Calculated properties

Ag3Au2 (space group Immm); DFT-r2SCAN; rigidity modulus 29.6 GPa; Young's modulus of elasticity 82.1 GPa; lateral contraction ratio ν 0.39; ρ_calc 13.7 g/cm³; bulk modulus −V(∂P/∂V) 123 GPa; universal anisotropy factor A_U 1.1
HfSi₂O₆ (space group C2/c), temperature: 600 K; DFT-r2SCAN; size of cubic forces relative to harmonic forces in per cent for classical thermal motion 17; four-phonon share of heat-carrying phonon scattering in per cent 20; percentage of lattice thermal conductivity from wave-like tunnelling 10
hcp terbium (space group P6₃/mmc); DFT (LDA); bulk modulus B 46 GPa; vs measured: bulk modulus = 39.9 GPa (298 K, isothermal)
YAsO₃ (space group R3m); SCAN+rVV10 (remark: doubtful); orientationally averaged effective hole mass (harmonic average) 2.287 m_e
MnBaCl₄ (space group I4₁/amd); r2SCAN+U+rVV10; V/N 32.8 Å3/atom
WSb2O6 (space group P21); DFT-r2SCAN; calculated smallest direct gap 2.08 eV; calculated band-gap energy (incl. SOC) 1.98 eV; vs measured: WSb2O6 (P-1): band gap = 2.38 eV (nanostructure, UV-vis absorption edge of a suspension)
HoFeO3 (space group Pnma); revPBE+D3 (remark: 4f levels left out); calculated bandgap energy 0.62 eV; vs measured: band gap = 2.07 eV (orthorhombic GdFeO3-type perovskite, powder, 300 K, UV-Vis-NIR absorption)
CaLa2InN (space group P4/mmm); r2SCAN+rVV10; bulk modulus B 67 GPa
beta-silicon nitride, complex of a P dopant on a Si site and a C dopant on a N site (P_Si–C_N); DFT-r2SCAN (remark: some electrons of C_N–P_Si(-4) may be the host's own; C_N–P_Si(-4) may not be converged); (2-/4-) CTL above the VBM 4.91 eV
PuTlNa₂Cl₆ (space group R3); r2SCAN+rVV10; site-resolved magnetic moment (Pu) 4.71 μB
SrN₆(011) [Fddd] grown on SrZrO₃(001) [Pnma]; r2SCAN+rVV10 with HSE06 band edges; valence-band edge of SrN₆ above that of SrZrO₃ 0.366 eV; conduction-band edge of SrN₆ above that of SrZrO₃ -0.0238 eV
NiBe7 (space group Fm-3m); DFT-r2SCAN; magnetic moment per atom 0.00 Bohr magnetons per atom
SnSi7 (space group R3m); DFT-r2SCAN (remark: doubtful); lattice contribution to the c-axis thermal conductivity at 300 K 20.95 W/(m·K)
TaHoCa₂O₆ (space group P2₁/c); DFT-r2SCAN; electron–LO-phonon coupling constant α_e 3.06; e⁻ polaron binding energy 219 meV; e⁻ polaron eff. mass 1.9 m_e; hole Fröhlich parameter α_h 7.15; average ħω_LO 68 meV
RuNiCr₂ (space group P4/mmm); DFT-r2SCAN; bare plasma frequency ω_pl 5.76 eV; root-mean-square Fermi velocity 3.76 ×10⁵ m/s; ρ·λ 6.26 ×10⁻¹⁶ Ω m²; lowest plasma frequency ω_p 5.50 eV; ħω_p (max) 6.24 eV; resistivity–mean free path product along the best axis 5.33 ×10⁻¹⁶ Ω m²
Al₂Zn₄Hf₃ (space group C2/m); DFT-r2SCAN; CIE L* 74; CIELAB a* 2; CIELAB b* (+ yellow, − blue) 5; colour coordinate C* (CIELAB) 5
BaNiSi3 (space group I4mm); DFT-r2SCAN; magnitude of the Ni quadrupole coupling constant 4.22 MHz; highest ν_NQR(Ni) 2.11 MHz
AlCo₂Zr₆ (space group Immm); DFT-r2SCAN; bare plasma frequency ω_pl 1.53 eV; root-mean-square Fermi velocity 1.51 ×10⁵ m/s; ρ·λ 34.4 ×10⁻¹⁶ Ω m²; lowest plasma frequency ω_p 1.43 eV; ħω_p (max) 1.65 eV; resistivity–mean free path product along the best axis 30.9 ×10⁻¹⁶ Ω m²
Bi4O4Se3 (space group Amm2); DFT-HSE06; calculated smallest direct gap 1.59 eV; calculated band-gap energy (incl. SOC) 0.69 eV
ZnCdSr₂O₂Te₂ (space group P3m1); DFT-PBEsol; V/N 24.0 Å3/atom
CdZnHg₂S₄ (space group Cm), 1/1 superlattice; DFT-r2SCAN; formation energy per atom -0.53 eV per atom
β-PtI2 (space group P21/c); DFT-r2SCAN; cell length a 6.829 Å; lattice parameter b 8.953 Å; unit-cell edge length c 7.037 Å; ρ_calc 7.122 g/cm³; ⟨d_NN⟩ 2.611 Å; angle β between the conventional lattice vectors a and c 103.3 deg; vs measured: density = 7.65 g/cm³
CrAl₂Cl₈ (space group Pca2₁); r2SCAN+U+rVV10; bulk modulus B 12 GPa
Co5Si (space group P4/mmm); DFT-r2SCAN; CIE L* 81; CIELAB a* -2; CIELAB b* (+ yellow, − blue) 4; colour coordinate C* (CIELAB) 5
WAlInO₆ (space group P-31c); DFT-PBEsol; frequency of the lowest Γ-point optical mode (negative values denote imaginary frequencies) 101.7 cm-1; ⟨ε_∞⟩ 5.086; polarization-averaged long-wavelength refractive index 2.255; birefringence (n_e − n_o) -0.116
C₈H₁₂FeKN₈ (space group C2/c); r2SCAN+rVV10 shifted to the HSE06 gap; n(0) 1.62; ε_inf 2.63; index of refraction n for 589 nm light 1.64; double refraction at long wavelengths 0.016; optical birefringence at 589 nm 0.016; constringence 41
anti-Th3P4-type Bi₃La₄, (1 0 0) slab, a half layer of Bi termination above 2 La; r2SCAN+rVV10; WF 3.17 eV
Y₂Ca₂O₅ (space group Cmcm), H interstitial (Hᵢ); r2SCAN, against HSE06's band edges; donor CTL below the CB minimum 1.09 eV; acceptor CTL w.r.t. VBM 3.97 eV; min(E_T − E_V, E_C − E_T) for the deepest defect level 1.09 eV; defect formation energy of the +1 hydrogen interstitial at the valence band edge with respect to gaseous H₂ -2.28 eV
Cs5IrO6 (space group C2/m); DFT-r2SCAN; formation energy per atom -1.28 eV per atom
AlAgSr₂ (space group P4/mmm); SG4; frequency of the lowest Γ-point optical mode (negative values denote imaginary frequencies) 75.50 cm-1
Y2ScPtGa3Ge2 (space group Amm2); DFT-r2SCAN; Bader volume averaged over Y sites 15.6 Å^3; Bader volume averaged over Sc sites 12.0 Å^3; Bader volume averaged over Pt sites 24.9 Å^3; Bader volume averaged over Ga sites 17.4 Å^3; Bader volume averaged over Ge sites 25.9 Å^3
HfNb2Mo8 (space group C2/m); DFT-r2SCAN; V/N 16.4 Å3/atom